| formula | symmetry | system | measured | functional | calculated band gap [eV] |
|---|---|---|---|---|---|
| Y2ScHf3Ir6 | Immm, #71 | - | - | hybrid DFT (HSE06) | 0.0 |
| Fe3IrPt2 | P4/mmm, #123 | - | - | DFT (r2SCAN) | 0.0 |
| RbLiWO4 | I-4, #82 | - | - | r2SCAN0 | 7.6 |
| CdCuZn2Se4 | I-42m | - | - | DFT (LDA) | 0.0 |
| ZnSeO3 (zinc selenite) | Pbca, #61 | - | - | r2SCANh | 5.6 |
| Ca2Pd(PO4)2 | C2/m, #12 | - | - | DFT (r2SCAN) | 2.0 |
| PdS2Br6 | P-1, #2 | at 2 GPa | - | B1WC | 1.9 |
| MgCdZnS3 | P63mc, #186 | - | - | GLLB-SC | 3.2 |
| Mo3Se2S2 | P1 | - | - | DFT (r2SCAN) | 0.0 |
| ScTaGe | P-62m | - | - | DFT (r2SCAN) | 0.0 |
| MgCoIrSn | F-43m | - | - | DFT (LDA) | 0.0 |
| V2AuC | R3m, #160 | - | - | r2SCAN+SOC | 0.0 |
| Cs2Sr2AsSb | P4mm, #99 | - | - | hybrid DFT (HSE06) | 1.9 |
| Y3GaSi3 | Imm2, #44 | - | - | hybrid DFT (HSE06) | 0.0 |
| Ca2FeH6 (dicalcium iron hexahydride) | Fm-3m, #225 | - | - | r2SCAN+rVV10 | 2.0 |
| Np3PuO8 | Pm-3m, #221 | - | - | hybrid DFT (HSE06) | 2.0 |
| Li2PbGeS4 | I-42m, #121 | - | optical gap = 2.41 eV (reported as an indirect gap, at an unstated temperature) | HSE06+D3 | 3.1 |
| V4WC4N | R-3m, #166 | - | - | mBEEF | 0.0 |
| CsC7Te | R-3, #148 | - | - | r2SCAN+rVV10 | 0.0 |
| Pb2CdS3 | I4/mmm, #139 | (110) biaxial strain, ε = +1% | - | hybrid DFT (HSE06) | 0.9 |
| C7H15B10CoS2 | P-1, #2 | - | - | hybrid DFT (HSE06) | 2.5 |
| Sr2PdAs3 | Fmmm, #69 | - | - | hybrid DFT (HSE06) | 0.0 |
| VSi2C3 | Cm | - | - | optB86b-vdW | 0.0 |
| B3 burnt lime | - | - | CaO (Fm-3m): band gap = 6.9 eV (direct, from optical data) | hybrid DFT (HSE06) | 4.7 |